Formula, Symmetry, System, Functional, Remark, Result, observed
AgTaO3/CaHfO3 interface on SrTiO3(001), -, -, a dielectric-dependent hybrid with spin–orbit coupling, -, valence band offset ΔEv (positive if lower in CaHfO3) 0.887 eV; theoretical Eg(AgTaO3) 3.285 eV; theoretical Eg(CaHfO3) 6.712 eV, -
C9H14N3O10S3Sm, No. 2, -, r²SCAN+rVV10 shifted to the HSE06 gap, -, zero-frequency electronic refractive index 1.77; electronic dielectric constant 3.14; real refractive index (589 nm) 1.81; long-wavelength birefringence 0.232; Δn at 589 nm 0.265; Abbe coefficient 26, -
Ca2Rh3Si, No. 166, -, DFT (r2SCAN), -, zz component of the Ca electric-field-gradient tensor in its principal axis system 0.71 ×10²¹ V/m²; EFG asymmetry (Ca) 0.00; magnitude of the Ca quadrupole coupling constant 0.704 MHz; max. NQR freq. (Ca) 0.151 MHz; zz component of the Rh electric-field-gradient tensor in its principal axis system -9.83 ×10²¹ V/m²; EFG asymmetry (Rh) 0.46, -
Ti5Al2C3 MAX phase, -, -, DFT (r2SCAN), -, unscreened Drude plasma frequency ħω_p 3.48 eV; lowest principal unscreened plasma frequency 1.57 eV; energy of the lowest-lying plasmon 16.71 eV; solar absorptivity of the opaque material 49 %; T_lum (film thickness 10 nm) 27 %; hyperbolic spectral bandwidth Δ(ħω) 0.00 eV, -
BeO (beryllium oxide), No. 136, "Li replacing Be (LiBe), in the growth regime where the defect forms most readily", r²SCAN with HSE06 band edges, further charges may be stable, formation energy for EF in the middle of the band gap -0.99 eV, -
CdAs2, I4122, "Pd substituting for Cd, 1 in 16", DD-RSH-CAM, -, theoretical maximum gap around the Fermi energy 0.567 eV; theoretical energy gap between occupied and unoccupied states 0.567 eV, "undoped CdAs2 (tetragonal, I4122): band gap 1.0 eV"
orthorhombic tantalum(V) nitride, -, "Ge replacing Ta (GeTa), Wyckoff site 8f, x = 0, y = 0.13, z = 0.56", r²SCAN with HSE06 band edges, -, transition level ε(3+/2+) measured from the VBM 0.78 eV; transition level ε(3+/2+) measured down from the CBM 1.46 eV, -
Sc2Ta2C3, No. 12, -, DFT (r2SCAN), -, C46 14.7 GPa, -
WO2 (tungsten dioxide), No. 160, -, HSE06+D3(BJ), -, theoretical minimum direct band gap 2.317 eV, -
rhombohedral barium bismuthate, -, "O 1s photoelectron line, reference: IrO2, in space group 136", DFT (r2SCAN), -, core-level binding energy referenced to the VBM 528.46 eV; core-level binding energy shift -1.54 eV; initial-state component of the XPS chemical shift -2.17 eV; final-state contribution to the CLS 0.63 eV, -
ordered In0.4Ga0.6As0.2Sb0.8(100) surface, No. 44, 8.7 Å thick layer, WC, -, surface ionization energy 4.4 eV, -
Mn2Nb5, R-3m, -, DFT (PBEsol), -, bulk modulus 205 GPa, -
Cs3KPo2O6, P-3m1, -, r²SCAN+rVV10, -, O 2p orbital occupancy per atom 5.1; band center ε_2p − E_VBM of occupied O states -1.05 eV, -
ScV4Ru5, P4/mmm, -, DFT (r2SCAN), -, "Drude plasma frequency 3.39 eV; vF,rms 2.53 ×10⁵ m/s; bulk resistivity × electron mean free path 12.5 ×10⁻¹⁶ Ω m²; min. plasma freq. 1.61 eV; ħω_p (max) 3.99 eV; ρλ product along the best axis 9.01 ×10⁻¹⁶ Ω m²", -
Cu2MgMn2O6, C2/m, -, r²SCAN+U, -, volume 11 Å³ per atom, -
Lu6WO12, No. 148, "Cl replacing O (ClO), Wyckoff site 18f, x = 0.03, y = 0.18, z = 0.89", r²SCAN with HSE06 band edges, further charges may be stable, luminescence band width at 300 K for capture of a hole by the defect with charge 0 0.69 eV, -
Ca4Sb3, I-43d, -, r²SCAN+rVV10, -, zz component of the Ca electric-field-gradient tensor in its principal axis system -0.61 ×10²¹ V/m²; EFG asymmetry (Ca) 0.00; magnitude of the Ca quadrupole coupling constant 0.606 MHz; max. NQR freq. (Ca) 0.130 MHz; zz component of the Sb electric-field-gradient tensor in its principal axis system 5.02 ×10²¹ V/m²; EFG asymmetry (Sb) 0.00, -
Ca2TiMoO6, No. 2, -, r²SCAN+U, -, C45 1.1 GPa; C46 0.7 GPa; C56 2.4 GPa, -
Na2MnGe2Se6, No. 140, -, r²SCAN+rVV10 shifted to the HSE06 gap, -, zero-frequency electronic refractive index 2.44; electronic dielectric constant 5.94; real refractive index (589 nm) 2.67; long-wavelength birefringence 0.282; Δn at 589 nm 0.345; photon energy at which the direct absorption coefficient reaches 1 μm⁻¹ 2.50 eV, -
LiInSSe, No. 24, -, r²SCAN+D3(BJ), -, εs 8, -
Ni6SnTe2, No. 107, -, DFT (r2SCAN), "metallic, and in good metals electrons carry most of the heat", B/G 2.36; vl 4.61 km/s; transverse sound velocity 2.40 km/s; average sound velocity 2.68 km/s; θD 323 K; minimum lattice thermal conductivity 0.86 W m⁻¹ K⁻¹, -
Na2ZnGeSe4, No. 82, -, r²SCAN+rVV10, -, formation energy -0.9 eV per atom, -
GaS (gallium(II) sulfide), No. 166, -, r²SCAN+rVV10, -, volume 22 Å³ per atom, GaS (P63/mmc): volume 21.57 Å³/atom (diffraction)
GeSi2S6, No. 15, -, DFT (r2SCAN), -, highest infrared-active longitudinal optical mode frequency 587 cm⁻¹, -
Y5.333Sc0.667WO12, No. 148, random solid solution, DFT (r2SCAN), -, volume 13 Å³ per atom, -
ordered Mg0.25Cd0.75S, No. 215, Cd vacancy defect (VCd), r²SCAN+rVV10 with HSE06 band edges, further charges may be stable, transition level ε(4+/2+) measured from the VBM 0.00 eV; transition level ε(4+/2+) measured down from the CBM 2.70 eV; transition level ε(-/2-) measured from the VBM 1.53 eV; transition level ε(-/2-) measured down from the CBM 1.16 eV, -
Ti3Ta18Nb3Hg5Cd, Cm, -, DFT (r2SCAN), -, "largest site-resolved magnetic moment 0.86 μB; magnetization 0.00 T; absolute spin polarisation at the Fermi level 0.00 %; lowest energy among non-FM spin configurations, referenced to FM -7 meV per magnetic atom", -
CaCu5Al7(011) surface, No. 44, "Al-terminated, with Al and 2 Al beneath", DFT (r2SCAN), -, WF 4.4 eV, -
LaH2I, P-3m1, -, hybrid DFT (HSE06), -, theoretical monolayer energy gap 3.04 eV, -
ReNi(101) surface, No. 123, NSP calculation, DFT (r2SCAN), -, WF 5.3 eV, -
Y6SnTe3Se2, C2/m, -, r²SCAN+rVV10, -, shear modulus G 38.7 GPa; Young's modulus 97.9 GPa; Poisson's coefficient ν 0.26; ρ_calc 6.02 g/cm^3; incompressibility K 69.3 GPa; universal elastic anisotropy (AU) 1.8, -
ErH3, P-3c1, -, r²SCAN with spin–orbit coupling, "The undoped crystal's own electrons and holes change the coefficient by 10 μV/K or more up to 10¹⁹ per cm³ at 300 K, up to 10²⁰ at 600 K and up to 10²⁰ at 900 K, and the second set's often at heavier doping and lower temperature too. Those values hang on the gap, and on giving electrons and holes the same relaxation time. r2SCAN can close a real gap. In the DFT code and without spin-orbit coupling, HSE06 gives these bands a gap of 0.15 eV", intrinsic conductivity per unit relaxation time (σ/τ) at T = 300 K 2.7 ×10¹⁸ per Ω m s; intrinsic conductivity per unit relaxation time (σ/τ) at T = 600 K 4.3 ×10¹⁸ per Ω m s; intrinsic conductivity per unit relaxation time (σ/τ) at T = 900 K 6.2 ×10¹⁸ per Ω m s, -